Computed values

According to HSE06, CsBeUS4 (space group P2_1/m, No. 11) has a computed least direct gap of 1.05 eV. According to HSE06, HgCdS2 (space group P2_1/m, No. 11) has a computed least direct gap of 1.43 eV, a computed band gap with spin-orbit coupling of 1.44 eV and a computed least direct gap with spin-orbit coupling of 1.44 eV. At the HSE06 level, RaAl4O7 (space group Pnma, No. 62) shows a computed least direct gap of 5.89 eV and a computed band gap with spin-orbit coupling of 5.80 eV. According to HSE06, RbMnICl2 (space group P21/m) has a computed least direct gap of 5.14 eV and a computed band gap with spin-orbit coupling of 4.93 eV. According to HSE06, CsPaCl6 (space group F-43m, No. 216) has a computed least direct gap of 4.30 eV, a computed band gap with spin-orbit coupling of 4.12 eV and a computed least direct gap with spin-orbit coupling of 4.12 eV. According to HSE06, BiSbCl (space group C2/m) has a computed least direct gap of 1.07 eV, a computed band gap with spin-orbit coupling of 0.53 eV and a computed least direct gap with spin-orbit coupling of 0.58 eV. At the HSE06 level, Cs4NpO5 (space group I4) shows a computed least direct gap of 3.65 eV. At the HSE06 level, Rb2MgH4 (space group Pnma, No. 62) shows a computed least direct gap of 5.01 eV and a computed band gap with spin-orbit coupling of 4.97 eV. At the HSE06 level, BaIr4In2Sn4 (space group I-42m) shows a computed least direct gap of 0.58 eV, a computed band gap with spin-orbit coupling of 0.16 eV and a computed least direct gap with spin-orbit coupling of 0.42 eV. At the GW (G0W0 from r2SCAN) level, Nd2Ta2O7Cl2 (space group C2/m, No. 12) (remark: 4f levels left out) shows a computed least direct gap of 5.35 eV, a quasiparticle weight at valence top of 0.76, a quasiparticle weight at conduction bottom of 0.81, a computed band gap with spin-orbit coupling of 5.02 eV and a computed least direct gap with spin-orbit coupling of 5.27 eV. At the r2SCAN+U level, CaNi3(P2O7)2 (space group P2_1/c, No. 14) shows a computed least direct gap of 4.31 eV. At the HSE06 level, Ca2InSbN4 (space group Pmn2_1, No. 31) shows a computed least direct gap of 1.98 eV. According to HSE06, Li3RuH7 (space group P4_2/mnm, No. 136) has a computed least direct gap of 3.86 eV and a computed band gap with spin-orbit coupling of 3.82 eV. At the HSE06 level, TbPaGe2O8 (space group I-4m2, No. 119) (remark: 4f levels left out) shows a computed least direct gap of 4.98 eV, a computed band gap with spin-orbit coupling of 4.55 eV and a computed least direct gap with spin-orbit coupling of 4.58 eV. According to HSE06, K3YV2O8 (space group P-3m1, No. 164) has a computed least direct gap of 5.10 eV and a computed band gap with spin-orbit coupling of 4.97 eV. According to HSE06, Cs3LaU2O9 (space group P-3m1) has a computed least direct gap of 3.65 eV, a computed band gap with spin-orbit coupling of 2.97 eV and a computed least direct gap with spin-orbit coupling of 2.99 eV. At the r2SCAN+U level, CsLiPuCl5 (space group C2/c) shows a computed least direct gap of 1.87 eV and a computed band gap with spin-orbit coupling of 1.76 eV. According to HSE06, RbIO3 (rubidium iodate) (space group R3m, No. 160) has a computed least direct gap of 3.97 eV and a computed band gap with spin-orbit coupling of 3.74 eV. In experiments on it, the band gap is 4.0 eV (powder). At the HSE06 level, MgRh2O4 (space group Pnma, No. 62) shows a computed least direct gap of 3.14 eV and a computed band gap with spin-orbit coupling of 3.00 eV. At the HSE06 level, K3Sr2NpS6 (space group C2/m, No. 12) shows a computed least direct gap of 2.05 eV. According to HSE06, C7H10CuF6NS2 (space group C2/c, No. 15) has a computed least direct gap of 3.30 eV and a computed band gap with spin-orbit coupling of 3.28 eV. At the r2SCAN+rVV10 level, C16H20AuN4NaO4S6 (space group P-1, No. 2) shows a computed least direct gap of 1.54 eV and a computed band gap with spin-orbit coupling of 1.53 eV. According to r2SCAN+rVV10, RbGeBr3 (rubidium germanium tribromide) (space group R3m, No. 160) has a computed least direct gap of 0.94 eV. At the HSE06 level, HfTeS4 (space group C2/m) shows a computed least direct gap of 1.48 eV, a computed band gap with spin-orbit coupling of 1.32 eV and a computed least direct gap with spin-orbit coupling of 1.35 eV.